Simulation summary

Calculations on V₂NiAl₂B₂ [Cmmm, No. 65] with OFR2 yield an electronic density of states near the Fermi level (within about 0.2 eV) of 0.623 states/eV per atom.

With DFT (PBEsol), we obtain for Y3Pd2In3 [P-62m] (-0.8% biaxial strain in the (0001) plane) an electronic density of states near the Fermi level (within about 0.2 eV) of 0.617 states/eV per atom, an E_strained − E_unstrained of 1.260 meV atom⁻¹ and a mean biaxial stress (tension positive) of -0.982 GPa.

With DFT (PBEsol), we obtain for YMnRuGe₂ [I4̄m2, No. 119] an electronic density of states near the Fermi level (within about 0.2 eV) of 0.326 states/eV per atom, a spin polarization near EF of 23.67 % and a largest atomic spin magnetic moment of 2.708 μB.

Calculations on CaZn [Cmcm] with WC yield an electronic density of states near the Fermi level (within about 0.2 eV) of 0.815 states/eV per atom.

With DFT-LDA, we obtain for Tl₂PBi [I4̄2d, No. 122] an electronic density of states near the Fermi level (within about 0.2 eV) of 0.114 states/eV per atom.

With DFT (r2SCAN), we obtain for TiMo₄Cu [F4̄3m, No. 216] an electronic density of states near the Fermi level (within about 0.2 eV) of 1.176 states/eV per atom, a Voigt–Reuss–Hill shear modulus of 61.24 GPa, a VRH-averaged elastic modulus E of 165.9 GPa, a c11 of 243.5 GPa, a c12 of 162.6 GPa and a c44 of 80.89 GPa.

With DFT (PBEsol), we obtain for La₂Ir₃GaSi₄ [P4̄m2, No. 115] (at 6 GPa) an electronic density of states near the Fermi level (within about 0.2 eV) of 0.634 states/eV per atom.

With SG4, we obtain for Ag₅In₂ [P1̄, No. 2] an electronic density of states near the Fermi level (within about 0.2 eV) of 0.275 states/eV per atom.

With DFT (r2SCAN), we obtain for IrPb₂ [Fm3̄m, No. 225] an electronic density of states near the Fermi level (within about 0.2 eV) of 0.385 states/eV per atom and an avg. Fermi velocity vF of 7.920 10⁵ m/s.

With DFT-LDA, we obtain for the Au₇Ag₂ (0001) surface [P3̄1m, No. 162] (14.2 Å thin film) an electronic density of states near the Fermi level (within about 0.2 eV) of 0.284 states/eV per atom.

Calculations on ordered Ba₀.₅Sr₀.₅HgP [P3̄m1, No. 164] with DFT (r2SCAN) yield an electronic density of states near the Fermi level (within about 0.2 eV) of 0.591 states/eV per atom.

In experiments on RbCo2Se2 (I4/mmm), the ordered moment is 0.59 μB (single crystal, for Co, SQUID-VSM magnetisation). With DFT (r2SCAN), we obtain for RbCo2Se2 [I4/mmm] (remark: doubtful: it relaxed to a cell whose proportions differ from the given one's by over 8%) an electronic density of states near the Fermi level (within about 0.2 eV) of 0.531 states/eV per atom, a spin polarization near EF of -65.83 %, a largest atomic spin magnetic moment of 2.231 μB and an orbital magnetic moment of the most magnetic element of 0.096 μB.

With DFT (PBEsol), we obtain for a thin film exposing the (001) face of Ni₃Bi₂Te₂ (thickness ≈ 12 Å, indices referred to the ordered cell) an electronic density of states near the Fermi level (within about 0.2 eV) of 0.622 states/eV per atom.

With vdW-DF2, we obtain for hexagonal epsilon-NbN (at 1.5 GPa, starting from the P63/mmc structure) an electronic density of states near the Fermi level (within about 0.2 eV) of 0.628 states/eV per atom.

With WC, we obtain for LaY₂B₆ [R3̄m, No. 166] ((0001)-plane biaxial strain: +3%) an electronic density of states near the Fermi level (within about 0.2 eV) of 0.405 states/eV per atom.

With DFT (r2SCAN), we obtain for SnSi8C [R3m] (remark: doubtful) an electronic density of states near the Fermi level (within about 0.2 eV) of 0.107 states/eV per atom.

With MS1, we obtain for orthorhombic SrCuO₂ an electronic density of states near the Fermi level (within about 0.2 eV) of 0.166 states/eV per atom.

With DFT (PBEsol), we obtain for Rh7Al [Fm-3m] an electronic density of states near the Fermi level (within about 0.2 eV) of 0.955 states/eV per atom, a Voigt–Reuss–Hill shear modulus of 152.6 GPa, a VRH-averaged elastic modulus E of 386.1 GPa, a c11 of 412.3 GPa, a c12 of 204.3 GPa and a c44 of 197.4 GPa.

Calculations on FeCoNi2 [P4/mmm] (+2% biaxial strain in the (001) plane) with HISS (remark: doubtful: it relaxed to a cell whose proportions differ from the given one's by over 8%) yield an electronic density of states near the Fermi level (within about 0.2 eV) of 0.340 states/eV per atom, a spin polarization near EF of -39.60 %, a largest atomic spin magnetic moment of 3.604 μB, an E_strained − E_unstrained of 68.86 meV atom⁻¹ and a mean biaxial stress (tension positive) of 0.829 GPa.

Calculations on NbVRu2 [P4/mmm] with r²SCAN+rVV10 yield an electronic density of states near the Fermi level (within about 0.2 eV) of 0.815 states/eV per atom and an avg. Fermi velocity vF of 3.942 10⁵ m/s.

With r²SCAN+SOC, we obtain for CaLi2 [Fd-3m] (on the lattice of CaAl2) an electronic density of states near the Fermi level (within about 0.2 eV) of 0.739 states/eV per atom.

Calculations on NiW3B4 [Cm] (+1.8% shear strain between [100] and [010]) with r²SCAN+rVV10 yield an electronic density of states near the Fermi level (within about 0.2 eV) of 0.342 states/eV per atom, an E_strained − E_unstrained of 1.978 meV atom⁻¹ and a τ of 3.549 GPa.

Calculations on Rh₃AgCu₂Al₂ [Pmmm, No. 47] (uniaxial strain ε = +1.6% along [010]) with LDA (VWN) yield an electronic density of states near the Fermi level (within about 0.2 eV) of 0.378 states/eV per atom.

With DFT-LDA, we obtain for LiMn₃S₄F₂ [P3̄m1, No. 164] (uniaxial strain ε = -1% along [112̄0]) an electronic density of states near the Fermi level (within about 0.2 eV) of 0.397 states/eV per atom, a spin polarization near EF of 63.77 % and a largest atomic spin magnetic moment of 4.205 μB.